{"formula": "KH2PO4", "sg": "Fdd2", "case": "at 300 K", "xc": "r2SCAN", "lattice thermal conductivity along the a axis within a single 100 nm grain [W/m-K]": 1.8, "lattice contribution to the thermal conductivity along c within one grain of size 100 nm [W/m-K]": 1.2}
{"formula": "cubic LiIn2CrCl6", "sg": "Fm-3m, No. 225", "xc": "r2SCAN+U", "net spin moment [μB/atom]": 0.0}
{"formula": "CaHfTeO6", "sg": "P-31c", "xc": "HSE06", "computed VBM–CBM gap [eV]": 5.0}
{"formula": "orthorhombic CdSnAs4", "sg": "Pnma, No. 62", "xc": "HSE06", "computed Eg (direct) [eV]": 0.07}
{"formula": "tetragonal ScSnTaO6", "sg": "P42nm, No. 102", "xc": "r2SCAN", "centre of the most intense infrared absorption band [1/cm]": 342, "maximum IR mode intensity [km/mol]": 3591, "total integrated IR intensity [km/mol]": 11412, "highest polar longitudinal optical phonon frequency [1/cm]": 801}
{"formula": "orthorhombic Rb2Zn3S4", "sg": "Ibam, No. 72", "case": "Te_{S}, 1/16 substitution", "xc": "HSE06", "lattice parameter along the a axis [Å]": 5.847, "b-axis lattice constant [Å]": 11.25, "length of lattice vector c [Å]": 13.78, "mean dopant–neighbour distance over the 3 closest atoms [Å]": 2.658, "relative change in mean atomic volume [%]": 2.528}
{"formula": "monoclinic C4H2N3O4Rb", "sg": "P21/c, No. 14", "xc": "r2SCAN+rVV10", "largest phonon frequency in the Brillouin zone [1/cm]": 3064, "ωLO,max at Γ [1/cm]": 3064, "mean vibrational frequency [1/cm]": 812, "θD (from mean phonon frequency) [K]": 1558, "largest phonon DOS gap [1/cm]": 634, "zero-point energy correction [meV/atom]": 151.0}
{"formula": "thortveitite-type In2Si2O7", "expt.": "highest zone-centre phonon 1175 cm⁻¹ (infrared spectroscopy)", "xc": "SOGGA", "remark": "without LO-TO splitting", "highest-frequency Γ mode without LO–TO splitting [1/cm]": 1132}
{"formula": "CaLaPd8B2", "sg": "P6/mmm", "xc": "r2SCAN", "unscreened intraband plasma energy [eV]": 3.58, "minimum unscreened plasma energy over polarizations [eV]": 2.56, "lowest plasmon energy [eV]": 20.65, "plasmonic quality factor −ε1/ε2 at 633 nm": 0.11, "solar absorptivity of the opaque material [%]": 41, "fraction of daylight transmitted by a 10-nm-thick film [%]": 23}
{"formula": "InBr2I", "sg": "P63/mmc", "xc": "HSE06", "formation energy [eV per atom]": -0.5}
{"formula": "monoclinic LaH(CN2)", "sg": "P21/m, No. 11", "xc": "r2SCAN", "computed Eg (direct) [eV]": 3.52}
{"formula": "tetragonal Zr2AuGa", "sg": "P4/mmm, No. 123", "xc": "r2SCAN", "crystal density [g/cc]": 9.81}
{"formula": "monoclinic NbNi2Te3", "sg": "P21/m, No. 11", "xc": "r2SCAN+rVV10", "number of 5p electrons per tellurium atom in filled states": 4.2, "mean energy of the filled tellurium 5p states measured from the Fermi level [eV]": -3.39}
{"formula": "monoclinic VTaS4", "sg": "P2/c, No. 13", "xc": "HSE06", "remark": "doubtful: a missing or small moment may come from starting with too little spin, or none", "computed VBM–CBM gap [eV]": 0.0}
{"formula": "SrSnO3/CaZr0.25Sn0.75O3 grown on SrSnO3(001)", "xc": "a dielectric-dependent hybrid with spin–orbit coupling", "valence band offset of the first layer with respect to the second layer [eV]": 0.080, "computed energy gap of the first layer [eV]": 4.281, "computed energy gap of the second layer [eV]": 5.450}
{"formula": "monoclinic Bi3SbTe6", "sg": "C2/m, No. 12", "xc": "HSE06+D3", "volume per atom [Å³ per atom]": 32}
{"formula": "FrGdZnS3", "sg": "Cmcm", "xc": "r2SCAN+rVV10", "convex hull distance ΔE_hull [meV/atom]": 0.0, "crystal density [g/cc]": 5.39, "SOC-corrected formation energy [eV per atom]": -1.740}
{"formula": "tetragonal Ti5RuIr4", "sg": "P4/mmm, No. 123", "xc": "r2SCAN", "nearest-neighbour bond length d(Ti–Ir) [Å]": 2.68, "nearest-neighbour bond length d(Ti–Ru) [Å]": 2.68}
{"formula": "orthorhombic Gd3IrGa2AlGe2", "sg": "Amm2, No. 38", "case": "155Gd Mössbauer resonance", "xc": "r2SCAN", "mean IS (vs. SmPd3 source) [mm/s]": 0.43}
{"formula": "orthorhombic VSi2", "sg": "Fddd, No. 70", "case": "-1% (100) biaxial strain", "xc": "SevenNet-l3i5 (machine-learned potential)", "softest optical mode frequency at q = 0 (negative if unstable) [1/cm]": 156.9}
{"formula": "Ti4Ir5In", "sg": "P4/mmm", "xc": "r2SCAN", "electric field gradient (EFG) Vzz at indium nuclei [×10²¹ V/m²]": -3.38, "quadrupole asymmetry parameter for indium": 0.00, "magnitude of CQ(In) [MHz]": 63.0, "position of the highest-frequency peak in the indium NQR spectrum [MHz]": 10.5}
{"formula": "monoclinic Lu2SiO5(10-1)", "sg": "P21/c, No. 14", "case": "top layer O, then O, O and Lu", "xc": "r2SCAN", "energy of occupied surface states above the valence band maximum [eV]": 0.19, "energy of the lowest unoccupied surface state below the CBM [eV]": 0.13, "direction-averaged surface stress (tensile positive) [N/m]": 1.9}
{"formula": "monoclinic Y4GeSbTe2", "sg": "P2/m, No. 10", "xc": "r2SCAN+rVV10", "imaginary part of the interband dielectric function at 3 eV": 7.7, "imaginary part of the interband dielectric function at 5 eV": 10}
{"formula": "monoclinic Ba7PtAu3", "sg": "Cm, No. 8", "xc": "r2SCAN", "electronic density of states N(EF) with SO coupling [per eV per atom]": 0.74}